Simulation summary

## bixbyite-type thallium sesquioxide
r²SCAN results
energy required to separate the solid into free neutral atoms: 3.29 eV atom⁻¹
measured: cohesive energy = 3.12 eV per atom (heats of formation)

## K4Cd4As2BiSb (I4mm), -1.2% biaxial strain in the (110) plane
HSE results
calculated lowest direct bandgap: 0.564 eV
strain energy: 1.618 meV/atom
mean in-plane stress σ∥ (positive = tensile): -0.729 GPa

## Sc2Cu2In (P4/mbm)
r²SCAN results
remark: has imaginary modes
frequency of the most unstable phonon mode: -42 cm-1
phonon cut-off frequency ν_max: 246 cm-1

## Ca3Pt2Al (Fd-3m)
r²SCAN results
bulk modulus: 69 GPa

## Ba2Bi2O5 (100) (P21/c) with a 6H SiC (10-10) overlayer
r2SCAN+rVV10 results
shortest interfacial contact distance: 1.46 Å

## RhIr2V (P4/mmm)
HSE results
calculated Eg: 0.00 eV

## C6H16I2N2Pd (C2/c)
r2SCAN+rVV10 results
volume per atom: 10.7 Å3/atom
measured: volume = 10.84 Å³/atom (100 K, diffraction)

## C11H16BNO4 (P21)
HSE results
calculated Eg: 5.16 eV

## Mn2CsO4 (Pmmn)
r2SCAN+U shifted to the HSE06 gap results
long-wavelength refractive index: 2.07
ε_inf: 4.27
index of refraction n for 589 nm light: 2.16
optical anisotropy Δn in the long-wavelength limit: 0.265
birefringence at 589 nm: 0.312
photon energy at which the direct absorption coefficient reaches 1 μm⁻¹: 2.73 eV

## CrAsTe4 (P2/m)
r2SCAN+rVV10 results
Cr 3d electron count per atom (filled states): 4.9
occupied Cr 3d band centre relative to EF: -2.09 eV
As 4s electron count per atom (filled states): 1.9
occupied As 4s band centre relative to EF: -10.87 eV
As 4p electron count per atom (filled states): 3.1
occupied As 4p band centre relative to EF: -4.16 eV

## ZnCdMgO3 (P63mc)
GGA-PBEsol results
lowest zone-centre optic mode frequency (negative when imaginary): 34.77 cm-1

## Pa2MgBa3O9 (P-3m1)
r2SCAN shifted to the HSE06 gap results
ordinary index no at 589 nm (E ⊥ c): 1.97
n (E ∥ c, λ = 589 nm): 1.99

## tilasite (CaMgAsO4F)
HSE results
calculated Eg: 6.32 eV

## sinoite (disilicon dinitride oxide), P–P defect pair (P_Si–P_Si)
HSE results
remark: some electrons of P_Si–P_Si(-4) may be the host's own; P_Si–P_Si(-4) may not be converged
metastable (-3/-4) thermodynamic transition level above the valence band edge: 5.78 eV
metastable (-3/-4) thermodynamic transition level below the conduction band edge: 0.83 eV

## NaLaP4O12 (P21/c)
r²SCAN results
magnitude of the La quadrupole coupling constant: 48.7 MHz
highest-frequency La NQR line: 9.65 MHz

## Bi3AsS6 (P21/m), holes
r2SCAN+SOC results
remark: The undoped crystal's own electrons and holes change the coefficient by 10 μV/K or more up to 10¹⁸ per cm³ at 600 K and up to 10²⁰ at 900 K, and the second set's often at heavier doping and lower temperature too. Those values, of which some even have their sign reversed, hang on the gap, and on giving electrons and holes the same relaxation time. r2SCAN usually makes a gap too narrow. HSE06 gives these bands a gap of 0.95 eV
thermoelectric power (TEP) at 300 K with doping of 1e+18 per cubic centimetre: 631 μV K⁻¹
thermoelectric power (TEP) at 300 K with doping of 1e+19 per cubic centimetre: 433 μV K⁻¹
thermoelectric power (TEP) at 300 K with doping of 1e+20 per cubic centimetre: 236 μV K⁻¹
thermoelectric power (TEP) at 300 K with doping of 1e+21 per cubic centimetre: 55 μV K⁻¹